crystal; symmetry; system; functional; result; observed
orthorhombic copper indium disulfide (CuInS₂); Pna2₁; -; hybrid DFT (HSE06); "theoretical least direct gap 1.22 eV; theoretical band gap with spin-orbit coupling 1.20 eV"; CuInS2 (chalcopyrite, I-42d): band gap = 1.5 eV (298 K)
CaMg5Sb4; P-3m1; -; hybrid DFT (HSE06); theoretical least direct gap 1.90 eV; -
C16H26N2S2; P-1; -; r²SCAN+rVV10; theoretical least direct gap 3.42 eV; -
triclinic C₆H₁₆O₄SSn; P1̄; -; hybrid DFT (HSE06); "theoretical least direct gap 6.27 eV; theoretical band gap with spin-orbit coupling 6.17 eV; theoretical least direct gap with spin-orbit coupling 6.27 eV"; -
tetragonal Ba₃Ni₂O₅; P4/nmm; -; r²SCAN+U; theoretical least direct gap 2.08 eV; -
cubic Na₂PdH₆; Fm3̄m; -; hybrid DFT (HSE06); "theoretical least direct gap 4.70 eV; theoretical band gap with spin-orbit coupling 3.84 eV"; -
rhombohedral ZnInPS; R3m; -; hybrid DFT (HSE06); "theoretical least direct gap 1.70 eV; theoretical band gap with spin-orbit coupling 1.67 eV"; -
chalcopyrite zinc tin diarsenide; -; -; hybrid DFT (HSE06); "theoretical least direct gap 0.67 eV; theoretical band gap with spin-orbit coupling 0.56 eV; density 5.44 g/cm³; energy above competing phases -84 meV/atom"; band gap = 0.7 eV (polycrystal, thermal gap from Arrhenius slope of high-temperature conductivity), band gap = 0.75 eV, density = 5.53 g/cm³ (chalcopyrite, pycnometric)
Na2MnBr6; P21/c; -; hybrid DFT (HSE06); theoretical least direct gap 1.10 eV; -
orthorhombic NaB₁₅; Imma; geometry: r2SCAN; HSE06 with spin-orbit coupling; theoretical least direct gap 0.46 eV; -
tetragonal In₂CrCl₄; I4/mmm; -; hybrid DFT (HSE06); theoretical least direct gap 1.68 eV; -
triclinic NaVBr₄; P1̄; -; hybrid DFT (HSE06); theoretical least direct gap 2.57 eV; -
orthorhombic Rb₂WO₃(SeO₃); Pnma; -; hybrid DFT (HSE06); "theoretical least direct gap 4.70 eV; theoretical band gap with spin-orbit coupling 4.58 eV; density 4.89 g/cm³; energy above competing phases -4 meV/atom"; -
orthorhombic K₂FeC₄O₄; Fddd; -; DFT (r2SCAN); theoretical least direct gap 3.90 eV; -
monoclinic ordered AgInTe₀.₅S₁.₅; C2; -; hybrid DFT (HSE06); theoretical least direct gap 1.32 eV; -
chalcopyrite lithium indium ditelluride; -; -; BEEF-vdW; theoretical least direct gap 1.34 eV; band gap = 1.5 eV (tetragonal, direct)
rhombohedral Pb₃As₄O₉; R3m; -; hybrid DFT (HSE06); "theoretical least direct gap 3.60 eV; theoretical band gap with spin-orbit coupling 3.34 eV; density 6.03 g/cm³; energy above competing phases 39 meV/atom"; -
Ga3P4H3; Cmc21; -; HSEsol; "theoretical least direct gap 2.39 eV; theoretical band gap with spin-orbit coupling 2.38 eV; density 3.35 g/cm³; energy above competing phases 63 meV/atom"; -
monoclinic Li₂ZnF₄; C2/m; -; hybrid DFT (HSE06); "theoretical least direct gap 7.68 eV; theoretical band gap with spin-orbit coupling 7.63 eV"; -
Ag2BeSnTe4; I-42m; -; HSEsol; "theoretical least direct gap 0.33 eV; density 6.07 g/cm³; energy above competing phases 29 meV/atom"; -
triclinic C₁₉H₁₅N₃O; P1̄; -; r²SCAN+rVV10; theoretical least direct gap 3.12 eV; -
triclinic TlFe₂AuCl₈; P1̄; -; r²SCAN+U+rVV10; "theoretical least direct gap 2.01 eV; theoretical band gap with spin-orbit coupling 1.80 eV"; -
rhombohedral KTlPb₂Br₆; R3; -; hybrid DFT (HSE06); "theoretical least direct gap 3.28 eV; theoretical band gap with spin-orbit coupling 2.12 eV; theoretical least direct gap with spin-orbit coupling 2.13 eV"; -
monoclinic Mg₂CrSbO₆; P2₁/m; -; hybrid DFT (HSE06); "theoretical least direct gap 3.63 eV; theoretical band gap with spin-orbit coupling 3.63 eV"; -
LiFeMoO4Cl; P21/m; -; r²SCAN+U; theoretical least direct gap 2.36 eV; -
minyulite (KAl₂(PO₄)₂F·4H₂O); -; -; HSE06+D3; "theoretical least direct gap 7.08 eV; density 2.53 g/cm³; energy above competing phases -5 meV/atom"; density = 2.44 g/cm³ (orthorhombic)
Ag5SbS4Br2; Amm2; -; hybrid DFT (HSE06); "theoretical least direct gap 1.68 eV; theoretical band gap with spin-orbit coupling 1.64 eV; theoretical least direct gap with spin-orbit coupling 1.66 eV"; -
monoclinic Ba₃Eu₂Si₂N₆; C2/c; -; hybrid DFT (HSE06); theoretical least direct gap 1.13 eV; -
monoclinic digallium trisulfide; -; -; hybrid DFT (HSE06); "theoretical least direct gap 2.93 eV; theoretical band gap with spin-orbit coupling 2.92 eV; density 3.51 g/cm³; energy above competing phases -27 meV/atom"; band gap = 2.8 eV, band gap = 3.4 eV, density = 3.6 g/cm³
orthorhombic Na₂CdF₄; Pbam; -; hybrid DFT (HSE06); "theoretical least direct gap 6.19 eV; theoretical band gap with spin-orbit coupling 6.09 eV"; -
tetragonal ordered Ba₀.₅Ca₀.₅Te₂; P4/nbm; -; hybrid DFT (HSE06); theoretical least direct gap 1.58 eV; -
orthorhombic lead niobate (PbNb₂O₆); Pbcn; -; hybrid DFT (HSE06); "theoretical least direct gap 4.29 eV; theoretical band gap with spin-orbit coupling 4.16 eV"; -